DFT results

crystal; space group; case; functional; remark; result; experiment
YNiAl; No. 189; -; r2SCAN; -; "electrons per atom (filled shells, Y 4d) 2.2; band centre from the Fermi level (filled shells, Y 4d) -2.20 eV; electrons per atom (filled shells, Ni 3d) 8.9; band centre from the Fermi level (filled shells, Ni 3d) -1.91 eV; electrons per atom (filled shells, Al 3p) 2.3; band centre from the Fermi level (filled shells, Al 3p) -2.60 eV"; -
WN2; No. 227; -; r2SCAN; -; "electron Frohlich coupling 0.354; electron polaron binding 47 meV; hole Frohlich coupling 0.588; hole polaron binding 79 meV"; -
FeAgZn; No. 129; -; r2SCAN; -; density 8.88 g/cm³; -
Zr6Sb2P; P-62m; 121Sb Mössbauer spectrum; r2SCAN; -; "isomer shift against InSb (Sb) 2.26 mm/s; quadrupole coupling (Sb) -0.69 mm/s; field gradient Vzz (Sb) 1.58 ×10²¹ V/m²; field gradient's asymmetry (Sb) 0.00"; -
Y5Ga2Te; No. 140; -; r2SCAN; -; net magnetic moment 0.38 μB/atom; -
LaScGeO5; No. 15; electrons; r2SCAN with spin–orbit coupling; -; "Seebeck coefficient at 600 K (doping 1e+18 per cm³) -510 μV/K; Seebeck coefficient at 600 K (doping 1e+19 per cm³) -314 μV/K; Seebeck coefficient at 600 K (doping 1e+20 per cm³) -137 μV/K; Seebeck coefficient at 600 K (doping 1e+21 per cm³) -26 μV/K"; -
Ba6Bi2SbAs; P21/c; -; r2SCAN+rVV10; -; "bulk over shear modulus 2.57; longitudinal sound speed 2.71 km/s; transverse sound speed 1.37 km/s; mean sound speed 1.54 km/s; Debye temperature 127 K; minimum lattice thermal conductivity 0.23 W/(m K)"; -
Ag3GaAl4; No. 31; -; r2SCAN; -; "electrons per atom (filled shells, Ag 4d) 9.7; band centre from the Fermi level (filled shells, Ag 4d) -5.79 eV; electrons per atom (filled shells, Ga 4s) 1.3; band centre from the Fermi level (filled shells, Ga 4s) -6.02 eV; electrons per atom (filled shells, Ga 4p) 2.3; band centre from the Fermi level (filled shells, Ga 4p) -3.58 eV"; -
Ba6PS2At3; C2/m; -; r2SCAN+rVV10; -; "mean Bader charge (Ba) 1.28 e; mean Bader charge (P) -2.00 e; mean Bader charge (S) -1.57 e; mean Bader charge (At) -0.85 e"; -
ordered GaTe0.5Se0.5; No. 46; -; TM; -; computed band gap 0.00 eV; GaTe0.5Se0.5 (alloy, monoclinic, C2/m): band gap = 1.8 eV (nanostructure, photoluminescence)
YCu4Ge2; No. 65; -; r2SCAN; metallic, and in good metals electrons carry most of the heat; "bulk over shear modulus 2.20; longitudinal sound speed 4.99 km/s; transverse sound speed 2.66 km/s; mean sound speed 2.97 km/s; Debye temperature 356 K; minimum lattice thermal conductivity 0.93 W/(m K)"; -
ZnBeTe2; R3m; -; r2SCAN+rVV10; -; "quadrupole coupling size (Be) 0.054 MHz; highest NQR line (Be) 0.027 MHz"; -
CuAl2Si2O7F2; No. 62; -; r2SCAN+U; -; "mean Bader charge (Cu) 1.28 e; mean Bader charge (Al) 2.62 e; mean Bader charge (Si) 3.33 e; mean Bader charge (O) -1.62 e; mean Bader charge (F) -0.91 e"; -
Mg6In2Sn; No. 136; -; r2SCAN; -; "states at the Fermi level per eV per atom of its element (In 5s) 0.092; states at the Fermi level per eV per atom of its element (In 5p) 0.59; states at the Fermi level per eV per atom of its element (Sn 5s) 0.12; states at the Fermi level per eV per atom of its element (Sn 5p) 0.43"; -
TlMnInI4; No. 11; -; r2SCAN+U+rVV10; -; distance to the next valence band of its spin 0.19 eV; -
FeCoB; Pnma; -; r2SCAN; -; "field gradient Vzz (B) 0.48 ×10²¹ V/m²; field gradient's asymmetry (B) 0.40; quadrupole coupling size (B) 0.472 MHz; highest NQR line (B) 0.242 MHz"; -